At the r²SCAN+U level, NiSrF5 in C2/c shows a volume of 15.2 Å³ per atom.
At the r²SCAN+rVV10 level, NbAgSiS4 in P2_1/c shows a volume of 22.8 Å³ per atom.
At the PBEsol level, ZnHgCdMgSe4 in Pm shows a volume of 26.2 Å³ per atom.
At the r²SCAN level, InPt5Sb in P4/mmm shows a volume of 17.5 Å³ per atom.
At the HSE06 level, Si3GeSn2 in P3m1 (-1.5% biaxial strain in the (0001) plane) shows a volume of 24.5 Å³ per atom.
At the r²SCAN level, NiCoFe8 in P3m1 shows a volume of 11.8 Å³ per atom.
According to LDA, Hf3C2N in I4/mmm has a volume of 11.7 Å³ per atom.
According to r²SCAN, Ni2Pr7Si5 in Pnma has a volume of 24.6 Å³ per atom.
According to r²SCAN, WN in Pnma has a volume of 10.2 Å³ per atom. In the lab, WN (P-6m2) shows a volume of 10.23 Å³/atom (diffraction).
At the PET-MAD-S 1.6 (machine-learned potential) level, In2GaAs2Sb in P3m1 shows a volume of 28.7 Å³ per atom.
At the PBEsol level, Pt2HfMgSbAs in Fdd2 shows a volume of 19.9 Å³ per atom.
At the PET-MAD-S 1.6 (machine-learned potential) level, chalcopyrite GaAgSe2 shows a volume of 24.9 Å³ per atom. When it is measured, the volume is 24.26 Å³/atom (diffraction).
At the r²SCANh level, Sn3InMgCs3 in P2_1/m shows a volume of 46.6 Å³ per atom.
According to r²SCAN+rVV10, Al2CuSe3I in Cm has a volume of 24.9 Å³ per atom.
At the N12 level, ZnAgZr in P-62m shows a volume of 18.1 Å³ per atom.
At the HSE06 level, scheelite-type TcAgO4 in I4_1/a shows a volume of 14.6 Å³ per atom. Experiment gives TcAgO4 (I41/a) a volume of 13.84 Å³/atom (100 K, diffraction).
According to r²SCAN+rVV10, SbAs in P2_13 has a volume of 28.1 Å³ per atom. In the lab, SbAs (R-3m) shows a volume of 25.35 Å³/atom (diffraction).
At the r²SCAN level, AgBaF6 in R-3m shows a volume of 14.8 Å³ per atom.
At the r²SCAN+U level, VY2O5 in P2_12_12_1 shows a volume of 12.7 Å³ per atom.
According to HSE06, Fr2AsOF5 in I4mm (-1.6% uniaxial strain along [110]) has a volume of 22.5 Å³ per atom.
At the r²SCAN level, Ag2Y2CaO5 in Immm shows a volume of 14.7 Å³ per atom.
According to r²SCAN, Ir4ZnGa3 in R-3m has a volume of 13.7 Å³ per atom.
At the PET-OMat-S (machine-learned potential) level, PbSn2Te3 in P-3m1 shows a volume of 33.7 Å³ per atom.
According to HSE06, CaCsSbCl6 in P312 (-0.5% biaxial strain in the (0001) plane) has a volume of 37.1 Å³ per atom.
According to r²SCAN+rVV10, GeBiS in C2/m has a volume of 26.9 Å³ per atom.
At the r²SCAN+rVV10 level, InSbO3 in R-3 shows a volume of 16.6 Å³ per atom.
At the r²SCAN level, Nb2CrMg2O8 in C2/c shows a volume of 11.0 Å³ per atom.
According to r²SCAN, Mg4GeS6 in Cc has a volume of 22.1 Å³ per atom.
At the r²SCAN level, MnZr2Mg in P4/mmm shows a volume of 20.9 Å³ per atom.
According to r²SCAN, Al4Ir5Ti in P4/mmm has a volume of 13.7 Å³ per atom.
According to HSE06, ZnMn2W in P4/mmm (remark: doubtful) has a volume of 15.4 Å³ per atom.
At the MACE-MPA-0 (machine-learned potential) level, GaHf2N in R3m shows a volume of 15.6 Å³ per atom.